At the r2SCAN meta-GGA level, Cu6O8Sn in Fm-3m shows a Weiss temperature of -214 K.
At the r2SCAN meta-GGA level, MoRuSi in Pnma shows a mean Bader charge on molybdenum atoms of 0.76 e, a mean Bader charge on ruthenium atoms of -0.99 e and a mean Bader charge on silicon atoms of 0.23 e.
At the PBEsol+DMFT level, Al3Fe2Ru in P4/mmm shows a largest screened d-shell local moment in the paramagnetic phase of 0.687 μ_B, a highest instantaneous on-site magnetic moment of the d electrons of 1.780 μ_B and a quasiparticle mass enhancement 1/Z of 1.760.
At the r2SCAN meta-GGA level, Ca2Ag6P5 in I4/mmm shows a DOS(E_F) of 0.17 per eV per atom.
According to r2SCAN meta-GGA, Ba3GeO4 in Pmn2_1 has an index of refraction for a-polarized light of 2.140, a refractive index for light polarized along the b axis of 1.985 and a n (E ∥ c) of 1.986.
According to r2SCAN+U, CoCu2O2 in Cccm has a ΔH_f of -0.71 eV per atom.
According to r2SCAN+rVV10, C16H17CuNO4S in P-1 has a mean Bader charge on nitrogen atoms of -1.32 e, a mean Bader charge on hydrogen atoms of 0.07 e, a mean Bader charge on copper atoms of 1.18 e, a mean Bader charge on carbon atoms of 0.24 e, a mean Bader charge on oxygen atoms of -1.22 e and a mean Bader charge on sulfur atoms of 0.07 e.
At the r2SCAN+rVV10 with HSE06 band edges level, I4/mmm SrO2(001) on Pmc21 AlGaN2(010) [wurtzite (10-10)] shows a valence band step from AlGaN2 to SrO2 of -0.85 eV and a conduction band step from AlGaN2 to SrO2 of -0.53 eV.
At the derived from diffusion Monte Carlo on cohesion (with LDA's fixed nodes) and from the RPA on formation and cohesion (on r2SCAN's orbitals) level, BaMgO8Si2Sr2 in P-3m1 shows a cohesive energy missed by the RPA of 0.23 eV per atom.
At the r2SCAN meta-GGA level, TaMnCoAl in F-43m shows a Ta RMS displacement per axis at 0 K of 0.026 Å, a Mn RMS displacement per axis at 0 K of 0.035 Å, a Co RMS displacement per axis at 0 K of 0.036 Å and an Al RMS displacement per axis at 0 K of 0.045 Å.
According to rev-vdW-DF2, TiS2 in P63mc (+2.4% biaxial strain in the (0001) plane, other dimensions held) has a calculated bandgap energy of 0.24 eV. In experiments on TiS2 (P-3m1), the band gap is 0.3 eV (give or take 0.1, an indirect gap, at an unstated temperature, by angle-resolved photoemission, on a nearly stoichiometric sample).
At the HSE06+D3 level, ordered Bi2Se1.5Te1.5 in R3m (+0.8% [11-20] uniaxial strain) shows a calculated bandgap energy of 0.63 eV.
At the PBE0 level, thulium orthoferrite in Pnma (remark: 4f levels left out) shows a calculated E_g (direct) of 4.43 eV.
At the GAM level, PtRhVW in Pmmm (sheared by +4.5% between the [100] and [001] axes) shows a calculated bandgap energy of 0.00 eV.
According to r2SCAN meta-GGA, GePd2Sb in Pmc2_1 has a Pd 4d orbital occupancy per atom of 9.3, a DOS-weighted average of E − E_F over occupied Pd 4d states of -3.83 eV, a Ge 4s orbital occupancy per atom of 1.6, a DOS-weighted average of E − E_F over occupied Ge 4s states of -8.58 eV, a Ge 4p orbital occupancy per atom of 2.6 and a DOS-weighted average of E − E_F over occupied Ge 4p states of -3.64 eV.
At the r2SCAN+rVV10 level, Ag2CdS3SeSn in Cm shows an average frequency weighted by the Ag partial VDOS of 69 cm⁻¹, an average frequency weighted by the Cd partial VDOS of 94 cm⁻¹, an average frequency weighted by the Sn partial VDOS of 141 cm⁻¹, an average frequency weighted by the Se partial VDOS of 145 cm⁻¹ and an average frequency weighted by the S partial VDOS of 248 cm⁻¹.